| composition | conventional cell volume [Å³], experimental |
|---|---|
| Li3TeHO4 (P21/m, Z = 2, 293 K, diffraction) | 213 |
| BaTe2 (I4/mcm, Z = 4, single crystal, single-crystal X-ray diffraction) | 459 |
| Cr2GeC (MAX phase, P63/mmc, 8 atoms per cell) | 91 |
| Al3Y (hexagonal, low-temperature, P63/mmc, 8 atoms per cell) | 158 |
| Y5Ge4 (Pnma, Z = 4, 298 K, diffraction) | 865 |
| PbF2 (CaF2 type, Fm-3m, Z = 4, powder, 310 K, X-ray diffraction) | 210 |
| RbGe (P-43n, 64 atoms per cell, 296 K, diffraction) | 2300 |
| PrInAu (P-62m, 9 atoms per cell, diffraction) | 215 |
| Nd (α-hex, P63/mmc, 4 atoms per cell) | 137 |
| TiO2 (P42/mnm, Z = 2, diffraction) | 62 |
| GaMo4Se8 (R3m, hexagonal axes, 39 atoms per cell, 35 K, diffraction) | 788 |
| PH5NO4 (P21/c, 44 atoms per cell, diffraction) | 380 |
| ScVO4 (zircon, I41/amd, 24 atoms per cell, 300 K, neutron powder diffraction) | 282 |
| V2CoH4C4N2O6 (Pnna, Z = 4, 293 K, diffraction) | 889 |
| LaInCu2 (Fm-3m, 16 atoms per cell, diffraction) | 321 |
| Ba2LuIrO6 (Fm-3m, Z = 4, 4 K, neutron powder diffraction) | 568 |
| FeIn2S4 (inverse spinel, Fe/In mixed on 16d, Fd-3m, 56 atoms per cell, powder X-ray diffraction) | 1200 |
| CsSb2F7 (C2/c, Z = 4, diffraction) | 743 |
| Fe2O3 (hematite, R-3c, hexagonal axes, 30 atoms per cell, powder, natural mineral in iron ore, XRD Rietveld refinement) | 302 |
| Si38Te16 (rhombohedral type-I clathrate, R3c, 162 atoms per cell, hexagonal axes, synthesised at 5 GPa, 1200 C) | 3430 |
| Sm3Ga5O12 (garnet, Ia-3d, 160 atoms per cell, single crystal, 298 K) | 1920 |
| BaV2P4O14 (C2/c, 84 atoms per cell, diffraction) | 1050 |
| Tl2Cr3O12 (Pbcn, Z = 4, 293 K, diffraction) | 976 |